First-principles data

compound & space group & case & theory & remark & result & experiment \\
\hline
caesium hexafluoroarsenate & F$\bar{4}$3m & - & hybrid DFT (HSE06) & - & calculated band-gap energy 8.5 eV & - \\
K$_{2}$UO$_{5}$ & Immm & element: O & DFT (r2SCAN) & - & average screening-induced shift of the oxygen 1s level 1.44 eV & - \\
Be$_{2}$Br$_{3}$F & P$\bar{3}$1m & - & DFT (r2SCAN) & - & calculated density 3.18 g/cm3; energy of cohesion 3.81 eV atom⁻¹ & - \\
yttrium(III) chloride & C2/m & - & r2SCAN+D4 & - & average volume per atom 31 Å³ per atom & volume 31.05 Å³/atom (diffraction) \\
iron sesquioxide & P4$_{2}$/m & - & r2SCAN+U & - & E$_{f}$ -1.6 eV atom⁻¹ & Fe2O3 (hematite, R-3c): formation enthalpy -196.8 kcal/mol (298 K) \\
2H-tungsten sulfide selenide & - & - & r2SCAN+D4 & - & calculated density 8.40 g/cm3; energy relative to the most stable decomposition products 7 meV atom⁻¹ & - \\
potassium copper tantalum selenide KCu$_{2}$TaSe$_{4}$ & Ama2 & - & DFT (r2SCAN) & - & modulus of rigidity 10 GPa; Young's modulus of elasticity 26 GPa & - \\
hafnium platinum silicide HfPtSi & F$\bar{4}$3m & - & rSCAN & - & effective mass of electrons 1.05 mₑ & - \\
calcium cobalt manganese oxide Ca$_{3}$CoMnO$_{6}$ & C2/c & - & r2SCAN+U & - & calculated density 4.32 g/cm3; energy relative to the most stable decomposition products -31 meV atom⁻¹ & - \\
intermetallic LaCuSn$_{2}$ & Cmcm & - & DFT (r2SCAN) & - & average volume per atom 24 Å³ per atom & - \\
intermetallic NbW & Cmmm & - & DFT-PBE & - & lattice parameter a 3.229 Å; cell length b 4.554 Å; c 4.605 Å; calculated density 13.57 g/cm3; mean nearest-neighbour distance 2.791 Å; shortest interatomic distance 2.791 Å & - \\
VSb2 & I4/mcm & - & DFT (r2SCAN) & - & E$_{f}$ -0.1 eV atom⁻¹ & - \\
TiLi$_{4}$GeO$_{6}$ & Cm & temperature: 300 & DFT (r2SCAN) & - & lattice thermal conductivity along the most conductive direction at room temperature (BTE, r2SCAN) 13.85 W m-1 K-1; direction-averaged phonon thermal conductivity of the isotopically pure crystal at room temperature from the Boltzmann transport equation with r2SCAN 11.40 W m-1 K-1; 4-phonon to total scattering rate ratio for heat-carrying modes (phonon BTE, r2SCAN, 300 K) 6 %; phonon mean free path at which the normalized cumulative κ$_{L}$ reaches 0.5 (BTE with r2SCAN, T = 300 K) 39.8 nm & - \\
VK$_{2}$O$_{2}$N & Cmce & - & r2SCAN+rVV10 & - & calculated density 2.89 g/cm3; energy relative to the most stable decomposition products -26 meV atom⁻¹; energy of cohesion 4.84 eV atom⁻¹ & - \\
Pb$_{2}$VO$_{8}$Se$_{2}$Cl & P2$_{1}$ & - & DFT (r2SCAN) & - & E$_{f}$ -1.5 eV atom⁻¹ & - \\
ilmenite LN (0001) & - & 18.5 Å film & vdW-DF & doubtful: it includes the strain energy of another functional's geometry & surface energy 0.5 J m⁻² & - \\
Sc$_{2}$PCl$_{2}$I & - & 2D form, +3% biaxial strain in its plane & DFT-PBEsol & - & ionisation energy 4.9 eV & - \\
Ca5Sb3 & Pnma & - & r2SCAN+rVV10 & the magnetic order is undecided & maximum local magnetic moment 0.08 μB; μ_0M_s 0.05 T; min(E$_{non}$-FM) − E$_{FM}$ 69 meV per magnetic atom & - \\
lithium titanium oxide LiTiO$_{2}$ & I4$_{1}$/amd & - & DFT-PBE & - & average volume per atom 9 Å³ per atom & - \\
Mg3ZnO4 & Pm-3m & -3% biaxial strain in the (001) plane & PBEsol+D3(BJ) & doubtful & reciprocal of the direction-averaged inverse hole effective mass 0.801 mₑ & - \\
Mo$_{3}$Se$_{2}$S$_{4}$ & Amm2 & gap: HSE06, wavelength: 589, thickness: 500 & r2SCAN with independent particles and HSE06's gap, at long wavelengths & - & n(0) (IPA) 3.21; static birefringence Δn (IPA) 0.856 & - \\
chromium trifluoride & R$\bar{3}$c & - & DFT-PBE & - & calculated density 3.61 g/cm3; energy relative to the most stable decomposition products -150 meV atom⁻¹; energy of cohesion 4.55 eV atom⁻¹ & density 3.8 g/cm³ (rhombohedral), cohesive energy 4.35 eV per atom (heats of formation) \\
rhombohedral NaAgHg2F6 & R3 & - & DFT (r2SCAN) & - & E$_{f}$ -1.8 eV atom⁻¹ & - \\
silver iridium sulfide AgIr$_{2}$S$_{4}$ & Fd$\bar{3}$m & - & DFT (r2SCAN) & - & bandwidth of hyperbolic dispersion 0.00 eV; CIELAB chroma C*$_{ab}$ 6; perceptual lightness L* 62; a* 0.00; colour coordinate b* -6; lowest plasma energy ħω_p over all polarisations 2.10 eV & - \\